DFT results

Nb2Ni2Sn (Cmmm) by r²SCAN -> average volume per atom 15.5 Å^3/atom
CoRhIr2 (I-4m2) by r²SCAN -> Bader volume averaged over Co sites 9.5 Å³, Bader volume averaged over Rh sites 13.4 Å³, Bader volume averaged over Ir sites 15.3 Å³
Ta2Cr3Ge (R-3m) by r²SCAN -> reflectivity at 450 nm 56 %, reflectivity at 550 nm 59 %, reflectivity at 633 nm 59 %, reflectivity at 650 nm 59 %
Sr4Sm4Ga3AlO16(01-1) slab (P1) by r²SCAN+rVV10 (remark: about 0.7 eV more on a face of like energy; 4f levels left out) -> E_vac − E_CBM (semilocal DFT) 1.37 eV, surface ionization potential (semilocal DFT) 5.79 eV
Bi12SnO20 (I23), Sn_Bi center, at the defect's most favorable μ limit by r²SCAN with HSE06 band edges -> defect formation energy at the valence band maximum (q = 0) 1.91 eV, defect formation energy at the valence band maximum (q = -1) 3.75 eV
MgZnHf4In6 (C2/m) by GGA-PBEsol -> bulk modulus 96 GPa
RaSrCu2O4 (P4/mmm) by r²SCAN+U -> formation energy -1.84 eV/atom
Na4MgSi2Se6 (C2), -2% uniaxial deformation along [100] by HSE -> cell parameter a 7.506 Å, length of lattice vector b 11.90 Å, unit cell dimension c 7.097 Å, density 3.529 g/cm³, mean nearest-neighbour (NN) spacing 2.518 Å, smallest first-neighbour distance of silicon 2.266 Å; vs observed: unstrained Na4MgSi2Se6 (monoclinic, C2): density = 3.506 g/cm³ (from X-ray cell)
Ca4SeS3 (P4/mmm), holes by r²SCAN+SOC -> maximum PF/τ at 300 K 5.5 ×10¹⁰ W/(m K² s), maximum PF/τ at 600 K 15 ×10¹⁰ W/(m K² s), maximum PF/τ at 900 K 29 ×10¹⁰ W/(m K² s)
C5H4CoNO3P (P21/c) by r²SCAN+rVV10 -> me* 5.00 mₑ
In3Te4 (R-3m) by rev-vdW-DF2 -> density 6.53 g/cm³, E_hull (compound itself excluded from the hull) -2 meV/atom, DOS at EF 0.22 per eV per atom
GaSiO3 (P-31m) by r²SCAN -> closest Si–O contact distance 1.77 Å, closest Ga–O contact distance 1.91 Å
SrMg2Ga (P4/nmm) by r²SCAN -> unscreened free-carrier plasma energy ħω_p 3.91 eV, lowest unscreened intraband plasma energy over electric-field directions 2.00 eV, lowest plasmon energy 10.83 eV, quasi-static Q_LSPR (−ε1/ε2) at 633 nm 0.61, solar absorptivity of the opaque material 32 %, daylight transmittance of a 10 nm film 24 %
ZnMoO4 (P-1) by DD-RSH-CAM with spin-orbit coupling -> computed bandgap 7.06 eV; vs observed: optical gap = 3.96 eV (roughly, as the cut-off of a 2 mm thickness, at an unstated temperature, by optical transmission, on a single crystal)
LaYB2O6 (P-1) by PBEsol ΔSCF, scaled to measurement -> estimated energy of the first Ce³⁺ 4f–5d absorption band 3.48 eV
Mg16O15(O2) (Pmmm), nonmagnetic calculation by r²SCAN -> density 3.53 g/cm³, atomisation energy per atom 5.09 eV/atom